Computed values

| Formula | Space group | Case | Method | Remark | Result | measured |
|---|---|---|---|---|---|---|
| BiLaO₂Te | No. 107 | - | GGA-PBEsol | - | bulk modulus B 74 GPa | - |
| ReBa₃O₅Cl₂ | No. 63 | - | r²SCAN | - | average partial charge on barium by Bader partitioning 1.61 e; average partial charge on rhenium by Bader partitioning 2.70 e; average partial charge on oxygen by Bader partitioning -1.18 e; average partial charge on chlorine by Bader partitioning -0.83 e | - |
| CaC₂ | No. 71 | - | r²SCAN | - | volume per atom 16.4 A^3/atom | CaC2 (P-1): volume = 16.32 Å³/atom (diffraction) |
| Pd₂YSi₂ | No. 139 | - | r²SCAN | - | color coordinate L* 77; CIELAB a* (+ red, − green) 3; yellowness (b*) 12; C* (CIELAB color) 12 | - |
| Zn(0001)/BaZrN₂(001) stack | - | - | r2SCAN+rVV10 | this method failed a lab check: work of separation | interfacial work of separation 1.00 J m⁻² | - |
| K2Ag4S3 | C2/m | K vacancy, site 4i at 0.17 0 0.34 | HSE | - | (0/1−) defect level above the top of the valence band 0.03 eV; (0/1−) defect level below the bottom of the conduction band 0.85 eV | - |
| Nb₆MgO₁₆ | No. 8 | - | r²SCAN | - | bulk modulus B 174 GPa | - |
| AlZn₂Sc₆ | No. 71 | - | r²SCAN | - | absorptive part of the interband relative permittivity at 0.5 eV 72; absorptive part of the interband relative permittivity at 0.75 eV 48; absorptive part of the interband relative permittivity at 1 eV 40; absorptive part of the interband relative permittivity at 1.25 eV 30; absorptive part of the interband relative permittivity at 1.5 eV 27; absorptive part of the interband relative permittivity at 2 eV 15 | - |
| Sn₅Mg₂ | No. 59 | - | r²SCAN | - | reflectance at a wavelength of 450 nm 78 %; reflectance at a wavelength of 550 nm 78 %; reflectance at a wavelength of 633 nm 79 %; reflectance at a wavelength of 650 nm 80 % | - |
| Al₃CuCo₂ | No. 164 | - | r²SCAN | the magnetic order is undecided | max. atomic moment 1.05 μB; net magnetization 0.00 T; absolute value of the spin polarization at EF 0.00 %; min(E_non-FM) − EFM -2 meV per magnetic atom | - |
| Sn₂O₃ | No. 148 | tellurium at the tin position | the study of a defect in HSE06 (with r2SCAN+rVV10's lattice and size correction) | - | HSE06 donor charge transition level below the conduction band minimum 2.36 eV; defect acceptor ionization energy EA − EV calculated with HSE06 1.64 eV; HSE06 ionization energy of the deepest defect level, measured from the nearer band edge 1.60 eV | - |
| AuInAg2 | P4/mmm | - | GGA-PBEsol | - | stiffness matrix element C33 112.2 GPa; stiffness matrix element C44 31.45 GPa; direction-averaged Drude plasma frequency 7.806 eV; ab-plane unscreened plasma frequency 8.170 eV; bare c-axis plasma frequency ωp,c 7.022 eV; ρ0λ averaged over transport directions 10.22 10⁻¹⁶ Ω m² | - |
| L12 FePd3 | Pm-3m | Cd substituting for Fe, 1 in 8 | PBEsol+DMFT | - | largest long-lived d-shell local moment in the paramagnetic state 3.037 μB; maximum equal-time d-shell moment 3.143 μB | - |
| Rb₂Np₃O₁₄Te₂ | No. 2 | - | r²SCAN | - | E_hull 0.0 meV per atom; cohesive energy per atom 5.22 eV atom⁻¹; density 6.02 g cm⁻³; heat of formation with spin-orbit effects included -2.426 eV atom⁻¹ | - |
| cubic Sn₃Y | - | - | LDA | - | average Fermi velocity 7.282 10⁵ m/s | - |
| Mg₄YBa | No. 216 | - | r²SCAN | - | calculated electronic band gap 0.00 eV | - |